First-principles data

rock-salt SrSe in Fm-3m; LDA; average volume per atom 28.9 Å³/atom [lab value: volume = 30.23 Å³/atom (diffraction)]
Na4Al3Ge3O12Cl in P-43n; r²SCAN; linear pressure coefficient of E_g 54.2 meV/GPa; calculated band gap volume deformation potential -3.05 eV; calculated a_V (lowest direct gap) -3.05 eV; modulus of hydrostatic compression 56.4 GPa
InAlCl4 in Pnma; HSEsol; heat of formation -1.45 eV/atom
a-Si25.5Al9.4O65.1; r²SCAN+rVV10 (remark: a learned potential made the glass; this method failed its lab check; its conductivities tend to be low); thermal conductivity (Allen-Feldman, 600 K) 1.16 W m⁻¹ K⁻¹
FeIn2SiSe6 in P1; r²SCAN+rVV10; mass density 5.01 g/cc; energy above the convex hull of competing phases 51 meV per atom; cohesive energy (E_coh) 3.65 eV/atom
MnGeO3 in C2/c, T = 600 K; r²SCAN+U; heat-carrier mean free path (median) 15 nm; median group velocity v_g of the heat carriers 3.0 km s⁻¹; median relaxation time τ of the heat carriers 4.4 ps
Ba8PtAu2Zn in P2/m; r²SCAN; Fermi-level DOS including spin-orbit effects 0.82 per eV per atom
Rb2AgCrCl6 in P-3m1; r²SCAN+U+rVV10; average volume per atom 26.6 Å³/atom
RbOH·H2O in Cmc21; r²SCAN; Frohlich constant for electrons 3.59; e⁻ polaron binding energy 168 meV; polaron mass for electrons 1.0 m_0; average ħω_LO 44 meV
Au7In2Bi in Cmmm; r²SCAN; unscreened Drude plasma frequency ħω_p 5.13 eV; minimum unscreened ħω_p over polarizations 4.79 eV; energy of the lowest-lying plasmon 8.64 eV; plasmonic FOM (−Re ε/Im ε) at 633 nm 0.78; solar energy absorption of an opaque layer 27 %; light transmittance τ_v of a 10 nm layer 24 %
Lu2OSeF2 in R-3m, +1% biaxial strain in the (11-20) plane; r²SCAN (remark: without LO-TO splitting); ω_max(Γ) 536 cm^-1
ZrSnTe in I4/mmm; r²SCAN; average Bader volume of Zr 16.0 Å³; average Bader volume of Sn 25.8 Å³; average Bader volume of Te 32.1 Å³
Y2Cu2Ga in Immm; r²SCAN; Im ε_inter at ħω = 3 eV 5.5; Im ε_inter at ħω = 5 eV 8.1
Y2MoO6 in I41/acd; r²SCAN; heat of formation -3.19 eV/atom
MoBC in Cmcm; r²SCAN; heat of formation 0.25 eV/atom
delafossite YCuO2 in R-3m, Mg-for-Y substitution; r²SCAN with HSE06 band edges (remark: further charges may be stable); emission FWHM at 300 K for electron capture in charge state 0 0.47 eV
Ba2MgC6O6N6 in R-3; r²SCAN with spin–orbit coupling; SOC-induced valence-band spin splitting 0.00 meV; k-linear spin-splitting coefficient of the valence band 0.00 eV Å; conduction-electron spin splitting 0.00 meV; spin-splitting parameter α of the conduction band 0.00 eV Å
hexagonal NiAs (10-10) on top of orthorhombic Si2CN4 (100); r²SCAN+rVV10 (remark: this method failed a lab check: work of separation); work of separation 0.75 J m⁻²
C16H22N2O4S in P1; r²SCAN+rVV10 shifted to the HSE06 gap; principal refractive index at 589 nm (55° from a) 1.61; n(589 nm) at 39° from c 1.72; principal refractive index at 589 nm (37° from a) 2.64
YAgGa6 in P4/mmm; r²SCAN; Im ε_inter at ħω = 0.5 eV 138; Im ε_inter at ħω = 0.75 eV 89; Im ε_inter at ħω = 1 eV 44; Im ε_inter at ħω = 1.25 eV 38; Im ε_inter at ħω = 1.5 eV 28; Im ε_inter at ħω = 2 eV 28
Nd4Ni3O8 in I4/mmm, (101) surface plane, top layer NiO, then O, from the bulk band edges; r²SCAN+U (remark: 4f levels left out); surface ionization energy 4.32 eV
antimonene monolayer contacted by TiSe2; r²SCAN+rVV10 with HSE06 band edges (remark: this method failed a lab check: a barrier's change between two contacts, against spectra); E_c − E_F at the interface 1.589 eV; E_F − E_v at the interface -0.12 eV
Sr2CaMoO6 in P21/c, La-for-Ca substitution; r²SCAN with HSE06 band edges (remark: further charges may be stable); emission FWHM at 300 K for electron capture in charge state +2 0.69 eV
GdPd2O4 in I41/a; HSE; calculated band gap E_g 0.00 eV
wurtzite ZnSe in P63mc, +1% uniaxial strain along [1-100]; r²SCAN; average volume per atom 22.8 Å³/atom [lab value: unstrained ZnSe (P63mc): volume = 22.39 Å³/atom (diffraction)]
Na2CO3 in C2/m, p-type transport; HSE06 with spin–orbit coupling; thermoelectric power (TEP) at 300 K with doping of 1e+18 per cubic centimetre 688 μV K⁻¹; thermoelectric power (TEP) at 300 K with doping of 1e+19 per cubic centimetre 490 μV K⁻¹; thermoelectric power (TEP) at 300 K with doping of 1e+20 per cubic centimetre 294 μV K⁻¹; thermoelectric power (TEP) at 300 K with doping of 1e+21 per cubic centimetre 119 μV K⁻¹
TiRhCu in Pnma; r²SCAN; reflectivity (450 nm) 51 %; reflectivity (550 nm) 54 %; reflectivity (633 nm) 53 %; reflectivity (650 nm) 53 %
amorphous germanium-tellurium-selenium (50 at.% Ge, 39 at.% Te and 11 at.% Se); r²SCAN with HSE06's shift (remark: a learned potential made the glass; this method failed a lab check: Tauc gap, between like materials); calculated E_g (Tauc) 0.493 eV
Nb2RhGa3 in P63/mmc; r²SCAN; average Bader volume of Nb 16.0 Å³; average Bader volume of Rh 18.2 Å³; average Bader volume of Ga 13.8 Å³
Na2Ga2GeS6 in Fdd2, electrons; r²SCAN with spin–orbit coupling; thermoelectric power (TEP) at 600 K with doping of 1e+18 per cubic centimetre -656 μV K⁻¹; thermoelectric power (TEP) at 600 K with doping of 1e+19 per cubic centimetre -458 μV K⁻¹; thermoelectric power (TEP) at 600 K with doping of 1e+20 per cubic centimetre -263 μV K⁻¹; thermoelectric power (TEP) at 600 K with doping of 1e+21 per cubic centimetre -80 μV K⁻¹
CrH16C8O2Br2 in P-1; r²SCAN+rVV10; compression modulus 17 GPa
Sr2Y2Sn2S in I4/mmm; r²SCAN; average interband contribution to Im(ε) in the 800–2500 nm range 11